Simulation summary

1. spinel magnesium orthosilicate: r²SCAN ΔHf -3.02 eV per atom [experiment: formation enthalpy = -2130 kJ/mol (298.15 K)]
2. CsTlCu₂O₂ in P4̄m2, tetragonal: r²SCAN+U ΔHf -0.87 eV per atom
3. C30H24Cl2N8O2 in P-1: r²SCAN+rVV10 ΔHf 0.00 eV per atom
4. Cs₂CeGe₂O₆ in R3̄m, rhombohedral: r²SCAN+U ΔHf -2.37 eV per atom
5. UB2 in P6/mmm: HSE06+D3 ΔHf -0.68 eV per atom [experiment: formation enthalpy = -39.3 kcal/mol (298 K)]
6. Sn₅GeSe₆ in C2/m, monoclinic: HSE (remark: doubtful: it includes the strain energy of another functional's geometry) ΔHf -0.34 eV per atom
7. lutetium(III) telluride (Lu₂Te₃) in R3̄, rhombohedral: optB88-vdW (remark: doubtful: it includes the strain energy of another functional's geometry) ΔHf -1.38 eV per atom
8. NaH2F3 in Pnma: r²SCAN ΔHf -2.16 eV per atom [experiment: NaH2F3 (phase not stated): formation enthalpy = -2.134 eV/atom (single crystal, 298 K)]
9. Hf₃NiRh₂Ga₂Al in Amm2, orthorhombic: r²SCAN ΔHf -0.82 eV per atom
10. Ba8Sn2Bi in C2/m: r²SCAN ΔHf -0.64 eV per atom
11. SiGeS₄ in I4̄, tetragonal, (1,1) superlattice: rSCAN ΔHf -0.59 eV per atom
12. YCoC in Cmcm, orthorhombic: r²SCAN ΔHf -0.09 eV per atom
13. HfTeHBr in R3m, rhombohedral: rev-vdW-DF2 ΔHf -1.02 eV per atom
14. wulfenite (lead molybdate): r²SCAN+rVV10, corrected for spin-orbit coupling ΔHf -1.94 eV per atom [experiment: formation enthalpy = -1051.9 kJ/mol (wulfenite, 298.15 K)]
15. Co₅Al in Amm2, orthorhombic, ferromagnetic order: BEEF-vdW (remark: doubtful: it includes the strain energy of another functional's geometry) ΔHf -0.09 eV per atom
16. GaBNAs in P6̄m2, hexagonal: MACE-MPA-0+D3(BJ) (machine-learned potential) (remark: doubtful: it relaxed to a cell whose proportions differ from the given one's by over 8%) ΔHf 0.14 eV per atom
17. MgAgSn in F4̄3m, cubic: GGA-PBEsol ΔHf -0.20 eV per atom
18. Ag3TaSeTe3 in R3m: LDA (remark: doubtful: it includes the strain energy of another functional's geometry) ΔHf -0.11 eV per atom
19. Pt₄AuIn in P2₁/m, monoclinic: r²SCAN ΔHf -0.24 eV per atom
20. vanadium pentoxide (V₂O₅) in P2₁/c, monoclinic: r²SCAN+rVV10 ΔHf -2.47 eV per atom [experiment: V2O5 (Pmmn): formation enthalpy = -1551 kJ/mol (powder, 298 K, standard enthalpy quoted from the CRC Handbook)]
21. CaZnP in C2/m, monoclinic: SCAN ΔHf -0.88 eV per atom
22. TiNbNi in Fmmm, orthorhombic: HSE (remark: doubtful: it includes the strain energy of another functional's geometry) ΔHf -0.21 eV per atom
23. RuNiAu₂ in P4mm, tetragonal: PET-OMat-S (machine-learned potential) ΔHf 0.18 eV per atom
24. IrMn8 in I4/mmm: r²SCAN (remark: not the ground state; doubtful: the reference from which the result counts may be unsound) ΔHf 0.43 eV per atom
25. CaZnHf₂N₄ in C2/m, monoclinic: r²SCAN ΔHf -1.45 eV per atom
26. MoRh₂Al₈ in Immm, orthorhombic: r²SCAN ΔHf -0.61 eV per atom
27. Ti₂In₅ in P4/mbm, tetragonal: PET-OMat-S (machine-learned potential) ΔHf -0.15 eV per atom
28. alpha-dysprosium(III) sulfide: HSEsol ΔHf -2.37 eV per atom
29. MgCrPd₁₄ in P4/mmm, tetragonal: r²SCAN ΔHf -0.16 eV per atom
30. double perovskite Ca₂MgTeO₆: GGA-PBEsol ΔHf -2.40 eV per atom
31. Ca2Ir4GaSi3 in P-4m2: TPSS (remark: doubtful: it includes the strain energy of another functional's geometry) ΔHf -0.80 eV per atom
32. MgRu₂Ge in Fm3̄m, cubic: r²SCAN ΔHf -0.16 eV per atom